## NbRuCuAl in F$\bar{4}$3m, #216
SevenNet-l3i5 (machine-learned potential) results
lowest zone-centre optic mode frequency (negative when imaginary): 134.5 cm^-1

## Cu3AsTe2Se2 in C2, +1% uniaxial strain along [001]
r²SCAN results
lowest zone-centre optic mode frequency (negative when imaginary): 58.52 cm^-1

## Mg$_{6}$ZnSe$_{3}$Te$_{4}$ in R3m, #160
PBEsol results
lowest zone-centre optic mode frequency (negative when imaginary): 19.36 cm^-1

## In4P3Sb in R3m, on the lattice of In4As3Sb
r²SCAN results
lowest zone-centre optic mode frequency (negative when imaginary): 36.51 cm^-1

## Sc$_{2}$ZnC in P6$_{3}$/mmc, #194
PBEsol results
lowest zone-centre optic mode frequency (negative when imaginary): 36.29 cm^-1

## YScAlN$_{3}$ in P3m1, #156, -1% uniaxial strain along [0001]
PBEsol results
lowest zone-centre optic mode frequency (negative when imaginary): 151.2 cm^-1
directionally averaged lattice thermal conductivity κ$_{L}$ at room temperature: 8.832 W m⁻¹ K⁻¹
lattice contribution to the thermal conductivity normal to the c axis at room temperature: 9.100 W m⁻¹ K⁻¹
c-axis lattice thermal conductivity at room temperature: 8.296 W m⁻¹ K⁻¹
isotopically pure lattice thermal conductivity κ$_{pure}$ at room temperature, averaged over x, y and z: 8.833 W m⁻¹ K⁻¹

## V$_{2}$CuGa in Pmmm, #47
PBEsol results
lowest zone-centre optic mode frequency (negative when imaginary): 134.7 cm^-1
dimensionless electron–phonon coupling λ$_{el}$-ph: 0.457
electron mean free path λ (300 K): 4.934 nm

## C$_{18}$H$_{4}$Cl$_{4}$As$_{4}$S$_{4}$ in P$\bar{1}$, #2, at 0.5 GPa
r2SCAN+D3(BJ) results
lowest zone-centre optic mode frequency (negative when imaginary): 34.43 cm^-1

## Ga$_{2}$Al$_{3}$P$_{5}$ in I$\bar{4}$m2, #119
PET-OMat-S+D3(BJ) (machine-learned potential) results
lowest zone-centre optic mode frequency (negative when imaginary): 87.27 cm^-1

## Ca2Rh3Cu2B4 in Fmmm
SevenNet-0 (machine-learned potential) results
lowest zone-centre optic mode frequency (negative when imaginary): 71.97 cm^-1

## defect chalcopyrite manganese gallium selenide, -3.6% biaxial strain in the (001) plane
B3LYP results
lowest zone-centre optic mode frequency (negative when imaginary): 76.04 cm^-1

## SrSnNb2O8 in C2/m
r²SCAN results
lowest zone-centre optic mode frequency (negative when imaginary): 66.09 cm^-1

## In$_{3}$Al$_{2}$P$_{5}$ in I$\bar{4}$m2, #119, +2% biaxial strain in the (001) plane, other dimensions held
PBEsol results
lowest zone-centre optic mode frequency (negative when imaginary): 57.30 cm^-1

## Ag$_{4}$Ge$_{2}$S$_{2}$Te$_{3}$Se in P1, #1
r²SCAN results
lowest zone-centre optic mode frequency (negative when imaginary): 21.64 cm^-1

## VCrNi8 in P4/m, -2.4% biaxial strain in the (001) plane
r²SCAN results
lowest zone-centre optic mode frequency (negative when imaginary): 174.9 cm^-1

## V$_{3}$Mo$_{3}$Ni$_{2}$ in R32, #155
PBEsol results
lowest zone-centre optic mode frequency (negative when imaginary): 126.7 cm^-1

## Sr$_{2}$SiSe$_{5}$ in Cm, #8, on the lattice of Ba2SiSe5
r²SCAN results
lowest zone-centre optic mode frequency (negative when imaginary): 34.99 cm^-1

## ScPt$_{2}$Zn in P4/mmm, #123
PBEsol results
lowest zone-centre optic mode frequency (negative when imaginary): 101.3 cm^-1

## SrB$_{2}$SiO$_{6}$ in R$\bar{3}$, #148
PBEsol results
lowest zone-centre optic mode frequency (negative when imaginary): 135.3 cm^-1
direction-averaged optical dielectric constant: 3.127
zero-frequency electronic refractive index (directional average): 1.768
birefringence n$_{∥}$ − n$_{⊥}$ relative to the optic axis: -0.095

## Mg$_{2}$HgZnTe$_{4}$ in Pmm2, #25
HSE06 results
lowest zone-centre optic mode frequency (negative when imaginary): 28.75 cm^-1

## TiPtSSe3 in P3m1
rVV10 results
lowest zone-centre optic mode frequency (negative when imaginary): 31.16 cm^-1

## Gd$_{2}$B in R$\bar{3}$m, #166
PBEsol results
lowest zone-centre optic mode frequency (negative when imaginary): 74.97 cm^-1

## Bi$_{2}$O$_{2}$Se (bismuth oxyselenide) in I4/mmm, #139, +3.6% shear strain between [100] and [001]
PBEsol results
lowest zone-centre optic mode frequency (negative when imaginary): 51.10 cm^-1
directionally averaged lattice thermal conductivity κ$_{L}$ at room temperature: 2.715 W m⁻¹ K⁻¹
lattice contribution to the thermal conductivity normal to the c axis at room temperature: 3.270 W m⁻¹ K⁻¹
c-axis lattice thermal conductivity at room temperature: 1.603 W m⁻¹ K⁻¹
isotopically pure lattice thermal conductivity κ$_{pure}$ at room temperature, averaged over x, y and z: 2.734 W m⁻¹ K⁻¹
observed: unstrained Bi2O2Se (I4/mmm): thermal conductivity = 1 W/(m K) (polycrystal, 295 K, measured total); unstrained Bi2O2Se (I4/mmm): thermal conductivity = 1.74 W/(m K) (single crystal, in the basal plane, 300 K, frequency-domain thermoreflectance), thermal conductivity = 0.92 W/(m K) (single crystal, along c, 300 K, frequency-domain thermoreflectance)

## Al$_{6}$PAs$_{5}$ in P$\bar{4}$m2, #115, at 4 GPa
PBEsol results
lowest zone-centre optic mode frequency (negative when imaginary): 62.62 cm^-1
directionally averaged lattice thermal conductivity κ$_{L}$ at room temperature: 40.58 W m⁻¹ K⁻¹
lattice contribution to the thermal conductivity normal to the c axis at room temperature: 44.09 W m⁻¹ K⁻¹
c-axis lattice thermal conductivity at room temperature: 33.56 W m⁻¹ K⁻¹
isotopically pure lattice thermal conductivity κ$_{pure}$ at room temperature, averaged over x, y and z: 40.58 W m⁻¹ K⁻¹

## BaRh$_{3}$B$_{2}$ in P6/mmm, #191, +2% biaxial strain in the (0001) plane
SevenNet-0 (machine-learned potential) results
lowest zone-centre optic mode frequency (negative when imaginary): 46.76 cm^-1

## InGa$_{2}$Te$_{2}$Se in Cm, #8, -1.5% biaxial strain in the (001) plane
rVV10 results
lowest zone-centre optic mode frequency (negative when imaginary): 31.90 cm^-1

## LuFe2Si2 in I4/mmm
SevenNet-l3i5 (machine-learned potential) results
lowest zone-centre optic mode frequency (negative when imaginary): 120.2 cm^-1

## Zr$_{2}$CoIr$_{3}$In$_{2}$ in C222, #21, +3% biaxial strain in the (010) plane, other dimensions held
PBEsol results
lowest zone-centre optic mode frequency (negative when imaginary): 31.85 cm^-1

## SrCaN$_{4}$ in C2, #5, +2% uniaxial strain along [010], other dimensions held
HSE06 results
lowest zone-centre optic mode frequency (negative when imaginary): 125.5 cm^-1

## NbTiS$_{3}$Te in P3m1, #156
rVV10 results
lowest zone-centre optic mode frequency (negative when imaginary): 23.92 cm^-1

## chalcopyrite beryllium silicon nitride, -1% biaxial strain in the (110) plane
r²SCAN results
lowest zone-centre optic mode frequency (negative when imaginary): 458.9 cm^-1
directionally averaged lattice thermal conductivity κ$_{L}$ at room temperature: 187.8 W m⁻¹ K⁻¹
lattice contribution to the thermal conductivity normal to the c axis at room temperature: 176.9 W m⁻¹ K⁻¹
c-axis lattice thermal conductivity at room temperature: 209.6 W m⁻¹ K⁻¹
isotopically pure lattice thermal conductivity κ$_{pure}$ at room temperature, averaged over x, y and z: 197.2 W m⁻¹ K⁻¹

## B2 CoGa in Pm-3m, +6.75% shear strain between [001] and [110]
AM05 results
lowest zone-centre optic mode frequency (negative when imaginary): 208.2 cm^-1